Computed values

Crystal	Symmetry	Case	Theory	V/N [Å³/atom]	measured
Li4O5Os	C2/c, monoclinic	-	DFT-r2SCAN	8.6	-
CInTi2 MAX phase	-	-	PET-OMat-S (machine-learned potential)	15.2	-
Be7N6Si	Pmn2_1, orthorhombic	-	DFT-r2SCAN	7.2	-
Na2NiO6Rh	C2/c, monoclinic	-	r2SCAN+U	13.3	-
AlBNP	P3m1, trigonal	uniaxially strained by +0.5% along [11-20]	DFT-PBE	11.7	-
K7Nb6O21Sb	R-3m, rhombohedral	non-spin-polarized	DFT-r2SCAN	12.7	-
RuRhCo2	R-3m	-	DFT-PBEsol	12.0	-
KTaTe2	P-6m2, hexagonal	-	HSE06+D3	25.8	-
Br3NaPd	R-3, rhombohedral	-	r2SCAN+rVV10	26.2	-
pyrite FeS2	-	-	DFT-PBE	13.2	volume 13.24 Å³/atom (diffraction)
LiPd2Sn	Fm-3m, cubic	-	PET-OMAD-S (machine-learned potential)	15.2	volume 15.36 Å³/atom (diffraction)
PbS2Sc	P4/mmm, tetragonal	-	DFT-PBEsol	21.6	-
Fe4Rh3Ru	P4/mmm, tetragonal	-	DFT-r2SCAN	13.5	-
rock-salt InTe	-	-	DFT-PBEsol	29.2	volume 29.22 Å³/atom (diffraction)
P2Pb2Sr	R-3m, rhombohedral	-	DFT-r2SCAN	29.2	-
face-centered cubic Ba	-	-	PET-OMAD-S (machine-learned potential)	58.6	Ba (Im-3m): volume 63.44 Å³/atom (300 K, diffraction)